Simulation summary

orthorhombic HfMoCr in Imma / r2SCAN (remark: The state that began with all its spins parallel has lost its moments, and lies 49 meV per spin above this order in r2SCAN, which is far less than parallel spins do in the model. So its spins don't follow the model, and none of these values can be relied on) / Neel temperature: 477 K / mean field temperature: 865 K / Curie Weiss temperature: -785 K / magnon bandwidth: 236 meV / fastest magnon speed: 85 km/s
monoclinic CCPS (CuCrP2S6) in P2_1/c / r2SCAN+rVV10 / Neel temperature: 30 K / mean field temperature: 48 K / Curie Weiss temperature: 45 K / magnon bandwidth: 12 meV / fastest magnon speed: 1.0 km/s / slowest magnon speed: 0.28 km/s [lab value: Néel temperature 32 K (for Cr, of the Cr moments); Cr0.5Cu0.5PS3 (alloy, C2/c): Curie-Weiss temperature 31.5 K]
triclinic FeB2O4 in P-1 / r2SCAN+U / Neel temperature: 34 K / mean field temperature: 92 K / Curie Weiss temperature: -64 K / magnon bandwidth: 13 meV / fastest magnon speed: 3.4 km/s / slowest magnon speed: 1.3 km/s
orthorhombic BaVF5 in P2_12_12_1 / r2SCAN+U / Neel temperature: 3.4 K / mean field temperature: 15 K / Curie Weiss temperature: -15 K / magnon bandwidth: 3.8 meV / fastest magnon speed: 1.4 km/s / slowest magnon speed: 0.31 km/s [lab value: BaVF5 (phase not stated): Curie-Weiss temperature -45 K (magnetic susceptibility); BaVF5 (tetragonal, BaFeF5 type): Néel temperature 20 K]
monoclinic K2Cr2SnS6 in C2/m / r2SCAN / Neel temperature: 34 K / mean field temperature: 111 K / Curie Weiss temperature: 60 K / magnon bandwidth: 42 meV / fastest magnon speed: 5.1 km/s
orthorhombic TiTaO4 in Cmmm / r2SCAN+U / Neel temperature: 29 K / mean field temperature: 77 K / Curie Weiss temperature: -83 K
monoclinic Ni3(PO4)2·8H2O in C2/m / r2SCAN+U+rVV10 / Neel temperature: 7.2 K / mean field temperature: 13 K / Curie Weiss temperature: -2.6 K / magnon bandwidth: 5.0 meV / fastest magnon speed: 1.3 km/s / slowest magnon speed: 0.63 km/s
monoclinic CsFeH3CP2O10 in P2_1/c / r2SCAN+U+rVV10 / Neel temperature: 31 K / mean field temperature: 81 K / Curie Weiss temperature: -82 K / magnon bandwidth: 8.4 meV / fastest magnon speed: 5.4 km/s
tetragonal Ac2CuAlO6 in P4/mmm / r2SCAN / Neel temperature: 425 K / mean field temperature: 816 K / Curie Weiss temperature: -666 K
monoclinic Cs2MnP4O12 in P2_1/c / r2SCAN+U / Neel temperature: 0.82 K / mean field temperature: 4.0 K / Curie Weiss temperature: -3.9 K / magnon bandwidth: 0.34 meV / fastest magnon speed: 0.19 km/s / slowest magnon speed: 0.07 km/s
Fe2Ge3 in Pcca / r2SCAN (remark: With all its spins parallel, the crystal lies 125 meV per spin above this order in r2SCAN, which is far less than in the model. So its spins don't follow the model, and none of these values can be relied on) / Neel temperature: 854 K / mean field temperature: 1220 K / Curie Weiss temperature: -1800 K / magnon bandwidth: 638 meV / fastest magnon speed: 160 km/s
InTiMoO6 in P42nm / r2SCAN+U / Neel temperature: 15 K / mean field temperature: 20 K / Curie Weiss temperature: -10 K / magnon bandwidth: 11 meV / fastest magnon speed: 6.5 km/s / slowest magnon speed: 3.4 km/s
triclinic SrLa7Cu3ZnO16 in P1 / r2SCAN / Neel temperature: 66 K / mean field temperature: 169 K / Curie Weiss temperature: 31 K / magnon bandwidth: 402 meV
orthorhombic K2Fe2O(C2O4)2Cl2·4H2O in Fdd2 / r2SCAN+U+rVV10 / Neel temperature: 78 K / mean field temperature: 613 K / Curie Weiss temperature: -621 K / magnon bandwidth: 38 meV / fastest magnon speed: 17 km/s / slowest magnon speed: 6.6 km/s
Ruddlesden-Popper Sr3Cr2O7 in I4/mmm / r2SCAN / Neel temperature: 187 K / mean field temperature: 333 K / Curie Weiss temperature: -259 K / magnon bandwidth: 104 meV / fastest magnon speed: 33 km/s
monoclinic Zn2TaMoO6 in P2_1/m / r2SCAN+U / Neel temperature: 13 K / mean field temperature: 32 K / Curie Weiss temperature: -32 K / magnon bandwidth: 5.6 meV / fastest magnon speed: 3.5 km/s